DFT results

Crystal	Symmetry	Case	Method	Remark	Result	experiment
CsBa2Th2NbO9	P-3m1	-	HSE06	-	mean atomic volume 17.1 Å3/atom	-
Ba$_2$SrTeO$_6$	C2/m	-	r2SCAN, of the electrons alone	-	optical refractive index 1.906; Δn 0.015	-
RaBaFe$_2$O$_5$	C2	-	r2SCAN+rVV10	-	crystallographic density D$_x$ 6.28 g/cc; energy relative to the most stable decomposition products 15 meV atom⁻¹; E$_{coh}$ 5.43 eV atom⁻¹	-
La2RuN3	Immm	-	PBEsol	-	mean atomic volume 14.9 Å3/atom	-
Y(IO$_3$)$_2$Cl	R$\bar{3}$m	-	r2SCANh	-	calculated minimum vertical gap between the valence and conduction bands 4.14 eV; crystallographic density D$_x$ 4.07 g/cc; energy relative to the most stable decomposition products 20 meV atom⁻¹	-
ordered Mg$_{0.5}$Hg$_{0.5}$S	P$\bar{4}$m2	on the lattice of CdHgS2	GLLB-SC	-	calculated smallest valence-to-conduction band gap at the same k-point 2.289 eV	-
MnCr$_3$N$_4$	P$\bar{6}$m2	-	PBE	-	crystallographic density D$_x$ 6.89 g/cc; energy relative to the most stable decomposition products 60 meV atom⁻¹; E$_{coh}$ 5.07 eV atom⁻¹; N(E$_F$) 0.70 per eV per atom	-
Nb$_5$Mo$_4$Pd	P4/mmm	wavelength: 633, thickness: 10	r2SCAN	-	plasma energy (minimum over polarisation directions) 4.60 eV; reflectance at 633 nm 66 %; plasmonic figure of merit −ε′/ε″ at 633 nm 0.34; L* 82; redness (a*) 3; b* (yellowness/blueness) 4	-
hcp Sc	-	-	r2SCAN	-	basal-plane ρλ 14.90 10⁻¹⁶ Ω m²; out-of-plane (c-axis) ρλ product 5.106 10⁻¹⁶ Ω m²	-
TiFeAs	Pnma	no spin	r2SCAN+rVV10	-	crystallographic density D$_x$ 7.46 g/cc; E$_{coh}$ 4.90 eV atom⁻¹; N(E$_F$) 0.848 per eV per atom	-
LiSi$_2$BO$_6$	C2	-	r2SCAN	-	crystallographic density D$_x$ 2.66 g/cc; energy relative to the most stable decomposition products 36 meV atom⁻¹; E$_{coh}$ 6.23 eV atom⁻¹	-
CdAlBr$_4$	P$\bar{3}$	-	r2SCAN+rVV10	-	calculated bandgap energy 2.94 eV	-
PdPt$_2$S$_6$	P2$_1$/c	-	HSE06	-	calculated minimum vertical gap between the valence and conduction bands 2.39 eV; crystallographic density D$_x$ 5.57 g/cc; energy relative to the most stable decomposition products -1 meV atom⁻¹	-
marcasite-type FeSe$_2$	Pnnm	+2.4% biaxial strain in the (100) plane	PBEsol	-	lowest zone-center optical phonon frequency (negative if imaginary) 148.9 cm-1; direction-averaged lattice contribution to the thermal conductivity at 300 K 23.84 W/m-K; direction-averaged lattice contribution to the thermal conductivity at 300 K with every element isotopically pure 28.08 W/m-K	unstrained FeSe2 (Pnnm): thermal conductivity = 7.96 W/(m K) (polycrystal, 99.7% dense, 300 K, less the electrons' part, laser flash)
MgHfS$_2$	P6$_3$/mmc	-	HSE06	-	calculated bandgap energy 0.44 eV	-
cubic AlP	-	at 8 GPa	PBEsol	-	bulk modulus 118 GPa	AlP (F-43m) at ambient pressure: bulk modulus = 95 GPa
InAl$_2$P$_2$Sb	I$\bar{4}$m2	-	PBEsol	-	polycrystalline transverse sound velocity 2.975 km/s; Debye temperature from elastic constants 338.3 K	-
hcp Re	-	-2.4% biaxial strain in the (0001) plane	PET-OMAD-S (machine-learned potential)	without LO-TO splitting	highest phonon wavenumber at q = 0 (without LO–TO splitting) 163 cm-1	-
CsRbSeO$_4$	P$\bar{3}$m1	-	r2SCAN	-	crystallographic density D$_x$ 3.84 g/cc; energy relative to the most stable decomposition products 36 meV atom⁻¹; E$_{coh}$ 3.71 eV atom⁻¹	-
ordered Si$_{0.5}$Ge$_{0.5}$	P$\bar{6}$m2	-2.4% biaxial strain in the (10-10) plane	HSE06	-	calculated smallest valence-to-conduction band gap at the same k-point 0.846 eV	-
Ba2SrI6	Immm	-	r2SCAN+rVV10	-	calculated minimum vertical gap between the valence and conduction bands 3.69 eV	-
Ba$_2$CdAs$_2$	Cmc2$_1$	-	r2SCANh	-	mean atomic volume 32.8 Å3/atom	volume = 32.18 Å³/atom (150 K, diffraction)
Ca$_5$Sb$_3$	P6$_3$/mcm	-	PBE	-	net spin moment 0.10 μ_B/atom	-
Pt$_3$GeBi$_5$	P31m	-	r2SCAN+rVV10	-	formation energy per atom -0.22 eV atom⁻¹	-